DFT results

PBEsol+DMFT run on CoNi3Cu3 in No. 107 finished: γ_el = 96.53 mJ/(mol K²)
r²SCAN+rVV10 run on Sr2Rh3Bi4 in No. 69 finished: energy above the convex hull = 51 meV atom⁻¹, atomization energy per atom = 4.00 eV atom⁻¹, D(E_F) = 0.40 per eV per atom, bare linear specific-heat coefficient γ_b = 8.55 mJ/(mol K²), density = 9.64 g/cc, SOC-corrected formation energy = -0.471 eV atom⁻¹
DFT (r2SCAN) run on Hf2ZrNiRh2Al3 in No. 38 finished: energy above the convex hull = 1 meV atom⁻¹, atomization energy per atom = 5.81 eV atom⁻¹, D(E_F) = 0.49 per eV per atom, bare linear specific-heat coefficient γ_b = 10.53 mJ/(mol K²), density = 8.89 g/cc, SOC-corrected formation energy = -0.840 eV atom⁻¹
r²SCAN+U run on NiSeO2 in P1 finished: heat capacity at 50 K and constant volume = 19.6 J/(mol K), heat capacity at 100 K and constant volume = 42.8 J/(mol K), heat capacity at 200 K and constant volume = 68.4 J/(mol K), heat capacity at 298 K and constant volume = 80.8 J/(mol K), heat capacity at 600 K and constant volume = 94.0 J/(mol K), heat capacity at 1000 K and constant volume = 97.6 J/(mol K)
DFT (r2SCAN) run on YCo4P2 in No. 136 finished: energy above the convex hull = 73 meV atom⁻¹, atomization energy per atom = 4.95 eV atom⁻¹, D(E_F) = 0.52 per eV per atom, bare linear specific-heat coefficient γ_b = 8.54 mJ/(mol K²), density = 7.12 g/cc
DFT (r2SCAN) run on BaYSi4N7 in No. 186 finished: lattice vibrational entropy at 50 K = 8 J/(mol K), lattice vibrational entropy at 100 K = 36 J/(mol K), lattice vibrational entropy at 200 K = 109 J/(mol K), lattice vibrational entropy at 298 K = 179 J/(mol K), lattice vibrational entropy at 600 K = 351 J/(mol K), lattice vibrational entropy at 1000 K = 502 J/(mol K)
DFT (r2SCAN) run on Ag6V2O5(AsO4)2 in C2/c finished: lattice vibrational entropy at 50 K = 108 J/(mol K), lattice vibrational entropy at 100 K = 248 J/(mol K), lattice vibrational entropy at 200 K = 472 J/(mol K), lattice vibrational entropy at 298 K = 639 J/(mol K), lattice vibrational entropy at 600 K = 987 J/(mol K), lattice vibrational entropy at 1000 K = 1265 J/(mol K)
DFT (r2SCAN) run on Ag2Zn8Al in No. 12 finished: energy above the convex hull = 48 meV atom⁻¹, atomization energy per atom = 1.90 eV atom⁻¹, D(E_F) = 0.28 per eV per atom, bare linear specific-heat coefficient γ_b = 7.3 mJ/(mol K²), density = 7.75 g/cc
DFT (r2SCAN) run on CaCo3Si2 in No. 191 finished: energy above the convex hull = 86 meV atom⁻¹, atomization energy per atom = 4.64 eV atom⁻¹, D(E_F) = 0.46 per eV per atom, bare linear specific-heat coefficient γ_b = 6.54 mJ/(mol K²), density = 5.57 g/cc
r²SCAN, harmonic, at constant volume run on Mg6SiO8 in No. 225 finished: C_V(298 K) from r2SCAN harmonic phonons = 260 J/(mol K)
DFT (r2SCAN) run on TiTaWRu in No. 99 finished: energy above the convex hull = 99 meV atom⁻¹, atomization energy per atom = 7.10 eV atom⁻¹, D(E_F) = 0.52 per eV per atom, bare linear specific-heat coefficient γ_b = 4.96 mJ/(mol K²), density = 13.56 g/cc, SOC-corrected formation energy = -0.372 eV atom⁻¹
DFT (r2SCAN) run on Mn5Co in No. 123 finished: energy above the convex hull = 12 meV atom⁻¹, atomization energy per atom = 3.58 eV atom⁻¹, D(E_F) = 0.53 per eV per atom, bare linear specific-heat coefficient γ_b = 7.44 mJ/(mol K²), density = 6.76 g/cc
r²SCAN+rVV10 run on Y4BiSbSe2 in No. 10 finished: energy above the convex hull = 16 meV atom⁻¹, atomization energy per atom = 5.16 eV atom⁻¹, D(E_F) = 0.38 per eV per atom, bare linear specific-heat coefficient γ_b = 7.28 mJ/(mol K²), density = 6.51 g/cc, SOC-corrected formation energy = -1.642 eV atom⁻¹
DFT (r2SCAN) run on V2W3Mo2 in C2/m finished: energy above the convex hull = 17 meV atom⁻¹, atomization energy per atom = 6.45 eV atom⁻¹, D(E_F) = 0.46 per eV per atom, bare linear specific-heat coefficient γ_b = 7.63 mJ/(mol K²), density = 13.32 g/cc, SOC-corrected formation energy = -0.082 eV atom⁻¹
DFT (r2SCAN) run on ZrZnInGa in No. 47 finished: energy above the convex hull = 38 meV atom⁻¹, atomization energy per atom = 3.52 eV atom⁻¹, D(E_F) = 0.26 per eV per atom, bare linear specific-heat coefficient γ_b = 2.48 mJ/(mol K²), density = 7.75 g/cc
DFT (r2SCAN) run on AgGaSn in P4/nmm finished: energy above the convex hull = 135 meV atom⁻¹, atomization energy per atom = 2.86 eV atom⁻¹, D(E_F) = 0.36 per eV per atom, bare linear specific-heat coefficient γ_b = 2.55 mJ/(mol K²), density = 7.89 g/cc, SOC-corrected formation energy = 0.131 eV atom⁻¹
PBEsol+DMFT run on Rh2NiAl4 in No. 166 finished: γ_el = 4.963 mJ/(mol K²)
PBEsol+DMFT run on TaRu in No. 63 finished: γ_el = 3.214 mJ/(mol K²)
DFT (r2SCAN) run on Pt2Al3 with Ga on 5 of 12 Al sites finished: volume change relative to the constituent elements = -2.54 %, formation energy relative to the pure elements = -0.905 eV/atom, E_hull (compound itself excluded from the hull) = 0.016 eV/atom
DFT (r2SCAN) run on ScPt9Sn2 in No. 123 finished: energy above the convex hull = 1 meV atom⁻¹, atomization energy per atom = 5.78 eV atom⁻¹, D(E_F) = 0.47 per eV per atom, bare linear specific-heat coefficient γ_b = 13.3 mJ/(mol K²), density = 17.5 g/cc, SOC-corrected formation energy = -0.603 eV atom⁻¹
PBEsol+DMFT run on Pt2NiZn (100) surface in No. 139, 5.8 Å thick layer finished: γ_el = 22.332 mJ/(mol K²)
DFT (r2SCAN) run on AuAs4 in No. 14 finished: energy above the convex hull = 46 meV atom⁻¹, atomization energy per atom = 2.96 eV atom⁻¹, D(E_F) = 0.27 per eV per atom, bare linear specific-heat coefficient γ_b = 3.20 mJ/(mol K²), density = 7.30 g/cc, SOC-corrected formation energy = 0.021 eV atom⁻¹
DFT (r2SCAN) run on L12 scandium trialuminide (ScAl3) finished: lattice vibrational entropy at 50 K = 2.0 J/(mol K), lattice vibrational entropy at 100 K = 16.8 J/(mol K), lattice vibrational entropy at 200 K = 58.0 J/(mol K), lattice vibrational entropy at 298 K = 91.2 J/(mol K), lattice vibrational entropy at 600 K = 156.4 J/(mol K), lattice vibrational entropy at 1000 K = 206.4 J/(mol K)
DFT (r2SCAN) run on Pt9InSb2 in No. 123 finished: energy above the convex hull = 73 meV atom⁻¹, atomization energy per atom = 5.14 eV atom⁻¹, D(E_F) = 0.34 per eV per atom, bare linear specific-heat coefficient γ_b = 9.6 mJ/(mol K²), density = 17.77 g/cc, SOC-corrected formation energy = -0.220 eV atom⁻¹
DFT (r2SCAN) run on Np2Co2In in No. 127 finished: energy above the convex hull = 50 meV atom⁻¹, atomization energy per atom = 4.24 eV atom⁻¹, D(E_F) = 1.00 per eV per atom, bare linear specific-heat coefficient γ_b = 11.75 mJ/(mol K²), density = 12.12 g/cc, SOC-corrected formation energy = -0.138 eV atom⁻¹
r²SCAN+U run on MnInCrO4 in Imma finished: lattice vibrational entropy at 50 K = 6.3 J/(mol K), lattice vibrational entropy at 100 K = 27.3 J/(mol K), lattice vibrational entropy at 200 K = 79.8 J/(mol K), lattice vibrational entropy at 298 K = 128.1 J/(mol K), lattice vibrational entropy at 600 K = 233.8 J/(mol K), lattice vibrational entropy at 1000 K = 319.2 J/(mol K)
DFT (r2SCAN) run on ScFeB2 in No. 62 finished: energy above the convex hull = 89 meV atom⁻¹, atomization energy per atom = 5.86 eV atom⁻¹, D(E_F) = 0.18 per eV per atom, bare linear specific-heat coefficient γ_b = 1.68 mJ/(mol K²), density = 4.99 g/cc
r²SCAN+rVV10 run on Y2PdSb2 in No. 186 finished: energy above the convex hull = 42 meV atom⁻¹, atomization energy per atom = 5.01 eV atom⁻¹, D(E_F) = 0.09 per eV per atom, bare linear specific-heat coefficient γ_b = 1.00 mJ/(mol K²), density = 6.95 g/cc, SOC-corrected formation energy = -1.262 eV atom⁻¹
DFT (r2SCAN) run on β-tungsten diphosphide finished: electron-phonon interaction constant λ_el-ph = 0.19, partial λ of the lowest three phonon branches relative to λ_tot = 23 %, superconducting critical temperature T_c = 0.00 K, anisotropic T_c = 0.00 K, renormalized Sommerfeld coefficient γ_0(1 + λ_ep) = 1.5 mJ/(K² mol of formula units), DOS at E_F summed over both spin channels = 0.17 per eV per atom; vs expt.: Sommerfeld coefficient 1.5 mJ/(mol K²) (at low temperatures, by heat capacity, on single crystals)
PBEsol+DMFT run on cobalt monotelluride (CoTe) in No. 119 finished: γ_el = 12.310 mJ/(mol K²)
PBEsol+DMFT run on Nb2W in I4/mmm, (001) surface, 14.6 Å film finished: γ_el = 7.323 mJ/(mol K²)
PET-OMAD-S (machine-learned potential) run on MoSi2-type Ti2Pd finished: lowest zone-centre optic mode frequency (negative when imaginary) = 157.3 cm-1, mean coefficient of linear thermal expansion at T = 300 K = 11.77 ppm/°C, mean Gruneisen parameter ⟨γ⟩ (300 K) = 1.925, heat capacity at 300 K under constant pressure = 71.04 J/(mol K), entropy at 298.15 K = 95.16 J/(mol K)